Computed values

With SevenNet-0 (machine-learned potential), we obtain for an atomically thin sheet of monoclinic palladium selenite (PdSeO3) [P2_1/m] (2 ML) (remark: doubtful: it includes the strain energy of another functional's geometry) a cleaving energy of 0.11 J/m².
With DFT-r2SCAN, we obtain for tetragonal Cs2(HF2)Br [P4/mmm] a formation energy of -2.26 eV/atom.
With PET-MAD-S 1.6 (machine-learned potential), we obtain for trigonal AuPd2InSn2 intermetallic [P-3m1] a lowest Γ-point phonon frequency excluding acoustic modes (imaginary reported as negative) of 38.31 1/cm.
With PBE+D3, we obtain for antifluorite Li2Te [Fm-3m] (+2.4% uniaxial strain along [111]) (remark: doubtful) an electron effective mass m* of 0.31 m₀.
With rev-vdW-DF2, we obtain for trigonal GeBi2Sb2Te7 [P-3m1] (-3% strain applied along the [11-20] axis) a lattice constant a of 4.335 Å, a c lattice constant of 24.07 Å, a crystal density of 7.030 g/cm^3, an average nearest-neighbour interatomic distance of 3.040 Å, a smallest first-neighbour distance of tellurium of 2.988 Å and a d_max from Te to its first coordination shell of 3.248 Å.
With r2SCAN+rVV10, we obtain for the (100) surface of NiSbSe [P213] (no spin) a work function φ of 4.78 eV.
With DFT-PBEsol, we obtain for α-ThSi2-type lanthanum disilicide a lowest Γ-point phonon frequency excluding acoustic modes (imaginary reported as negative) of 112.9 1/cm.
Calculations on orthorhombic beryllium aluminum telluride (Be2Al2Te5) [Imm2] with DD-r2SCANH with spin-orbit coupling yield a difference between the lowest direct and fundamental band gaps (E_dir − E_g) in DD-r2SCANH of 0.15 eV.
With Boltzmann equation in PET-MAD, on a structure that the potential relaxed and DFT didn't, we obtain for tetragonal thorium nitride chloride (ThNCl) [P4/nmm] (temperature: 300) a relative weight of the Wigner coherence term in κ_lat at 300 K (BTE with an ML interatomic potential) of 1 %, a relative contribution of four-phonon processes to the scattering of heat-carrying modes at 300 K, from the Boltzmann transport equation with a machine-learned potential of 9 % and a MFP below which phonons contribute 50% of κ_lat at 300 K (ML potential, BTE) of 20.7 nm.
Calculations on B2 LuMg [Pm-3m] with DFT-PBE yield an average DOS within approximately ±0.2 eV of the Fermi level of 1.069 states/eV per atom and an average Fermi velocity of 4.040 10⁵ m/s.
With DFT-PBEsol, we obtain for trigonal hafnium titanium nitride (Hf2TiN3) [P-3m1] (remark: without LO-TO splitting) a top zone-centre optical mode of 552 1/cm.
With DFT-r2SCAN, we obtain for trigonal magnesium hydride (MgH2) [P-3m1] a net spin moment of 0.00 μB/atom.
Calculations on orthorhombic CoSiSb [Pmn2_1] (non-spin-polarized) with DFT-r2SCAN yield a formation energy of 0.05 eV/atom.
With DFT-HSE06, we obtain for AgIn5Se8 [P-42m] a computed E_g (direct) of 1.27 eV. In experiments on AgIn5Se8 (P-42m), the band gap is 1.1 eV (polycrystal, UV-vis absorption edge).
With DFT-r2SCAN, we obtain for tetragonal cesium sodium lanthanum bromide (Cs2NaLaBr6) [I4/m] a high-frequency dielectric constant of 2.93.
Calculations on Pd2AuSbSn [P3m1] with DFT-PBEsol yield a free-carrier plasma energy averaged over all directions of 5.377 eV, an ab-plane unscreened plasma frequency of 5.520 eV, a c-axis Drude plasma frequency of 5.081 eV, a ρ_0λ averaged over transport directions of 12.84 10⁻¹⁶ Ω m², a product of resistivity and electron mean free path in the ab plane of 12.40 10⁻¹⁶ Ω m² and a c-axis resistivity–mean free path product of 13.81 10⁻¹⁶ Ω m².
With DFT-PBEsol, we obtain for the (0 1 0) surface plane of monoclinic ordered GeS0.25Se0.25Te0.5 [Cm] (6.0 Å thick film) an E_vac − E_VBM of 4.82 eV.
With DFT-PBE, we obtain for tetragonal hafnium niobium carbide (HfNbC2) [P4/mmm] a lowest Γ-point phonon frequency excluding acoustic modes (imaginary reported as negative) of 184.8 1/cm.
With linear response in PBEsol, we obtain for cubic Ra2Pt intermetallic [Fd-3m] a total EPC strength of 0.30.
With DFT-r2SCAN, we obtain for Gd3Pd3Sb2As [P3m1] a formation energy of -1.18 eV/atom.
With r2SCAN+rVV10, we obtain for BiOCl [Pnma] a maximum zone-center phonon frequency without the nonanalytic correction of 502 1/cm, a dominant Raman peak position (120–400 cm⁻¹ window) of 150 1/cm, a dS/dΩ of the strongest Raman line within 120–400 cm⁻¹ of 930.7 10⁻⁹ per cm and steradian, a Raman efficiency summed over all non-longitudinal modes between 120 and 400 cm⁻¹ of 2117.9 10⁻⁹ per cm and steradian and an integrated intensity of the strongest Raman peak between 120 and 400 cm⁻¹ relative to the whole spectrum of 32 %.
With DFT (LDA), we obtain for L12 YPt3 [Pm-3m] an average DOS within approximately ±0.2 eV of the Fermi level of 0.692 states/eV per atom.
With DFT-r2SCAN, we obtain for hexagonal molybdenum aluminum boride (MoAlB4) [P6/mmm] a crystal density of 5.36 g/cm^3, an energy above the convex hull of competing phases of 85 meV atom⁻¹, an E_coh of 5.84 eV/atom and a total density of states (TDOS) at E_F of 0.38 per eV per atom.
Calculations on tetragonal AgGaSeTe [P4/mmm] with DFT-r2SCAN yield a lowest Γ-point phonon frequency excluding acoustic modes (imaginary reported as negative) of -86.06 1/cm.